First-principles data

Formula & Space group & experiment & Functional & Remark & Result \\
\hline
CrHf$_{2}$Si$_{2}$ & P4/mbm & - & DFT (r2SCAN) & - & ρ 9.39 g/cm3 \\
S$_{3}$SeSn$_{3}$Te$_{2}$ & P3m1 & - & r2SCAN+D3(BJ) & - & ρ 5.476 g/cm3; average nearest-neighbor distance 2.703 Å; length of lattice vector a 3.827 Å; unit cell dimension c 18.80 Å; ⟨d$_{NN}$⟩ (Sn site, 6-fold coordination) 2.728 Å \\
CoIr$_{2}$Ni$_{2}$OsPt$_{4}$ & P4mm & - & DFT (r2SCAN) & - & ρ 18.56 g/cm3; decomposition energy (negative if stable) 23 meV atom⁻¹; E$_{coh}$ 5.99 eV per atom; electronic density of states at the Fermi level N(E$_{F}$) 0.85 per eV per atom \\
Ca$_{3}$O$_{5}$Zr & C2/m & - & DFT (r2SCAN) & - & ρ 3.61 g/cm3; decomposition energy (negative if stable) 62 meV atom⁻¹ \\
stillwellite-type BCaO$_{5}$P & - & density 3.106 g/cm³ (hexagonal), a = 6.68, c = 6.612 Å (Rietveld refinement of powder X-ray data) & DFT (r2SCAN) & - & ρ 3.153 g/cm3; average nearest-neighbor distance 1.589 Å; length of lattice vector a 6.625 Å; unit cell dimension c 6.727 Å; ⟨d$_{NN}$⟩ (Ca site, 10-fold coordination) 2.611 Å \\
LiAl2VN4 & I-42m & - & DFT (r2SCAN) & - & ρ 3.28 g/cm3; decomposition energy (negative if stable) 64 meV atom⁻¹; E$_{coh}$ 5.33 eV per atom \\
CuP$_{3}$Si$_{2}$ & Cc & - & DFT (r2SCAN) & - & ρ 3.30 g/cm3; decomposition energy (negative if stable) -100 meV atom⁻¹; E$_{coh}$ 4.17 eV per atom \\
La3Pd4Ag4 & Immm & - & DFT (r2SCAN) & - & ρ 8.743 g/cm3; average nearest-neighbor distance 2.815 Å; length of lattice vector a 4.270 Å; unit cell dimension b 7.660 Å; unit cell dimension c 14.79 Å; ⟨d$_{NN}$⟩ (Ag site, 10-fold coordination) 3.021 Å \\
Hf$_{2}$N$_{3}$Y$_{2}$ & R$\bar{3}$m & - & DFT (r2SCAN) & - & ρ 9.14 g/cm3; decomposition energy (negative if stable) 40 meV atom⁻¹; E$_{coh}$ 6.72 eV per atom; electronic density of states at the Fermi level N(E$_{F}$) 0.32 per eV per atom \\
amorphous Zr51Hf29Lu12Ti8 oxide & - & - & r2SCAN+rVV10 & a learned potential made the glass & mass density 6.98 g/cm3 \\
Cu5FeSc2Ga4O13 & P-6m2 & - & r2SCAN+U & - & ρ 5.48 g/cm3; decomposition energy (negative if stable) 62 meV atom⁻¹ \\
AsFe$_{2}$O$_{4}$Zn & C2/c & - & r2SCAN+U & - & ρ 5.77 g/cm3 \\
F$_{3}$N & P$\bar{3}$ & - & rev-vdW-DF2 & - & ρ 1.93 g/cm3; decomposition energy (negative if stable) -473 meV atom⁻¹ \\
HfS$_{2}$Ti & Imm2 & - & DFT (r2SCAN) & - & ρ 7.503 g/cm3; average nearest-neighbor distance 2.534 Å; average bond length from Ti to its 6 closest atoms 2.543 Å; average bond length from Hf to its 6 closest atoms 2.550 Å \\
amorphous SiO$_{2}$-Y$_{2}$O$_{3}$-Al$_{2}$O$_{3}$ (19.6 mol% Y$_{2}$O$_{3}$ and 11.1 mol% Al$_{2}$O$_{3}$, balance SiO$_{2}$) & - & - & r2SCAN+rVV10 & a learned potential made the glass & mass density 3.37 g/cm3 \\
Zr$_{57}$Si$_{35}$Al$_{8}$ glass & - & - & DFT (r2SCAN) & a learned potential made the glass & mass density 5.530 g/cm3; formation energy per atom (E$_{form}$) -0.596 eV per atom \\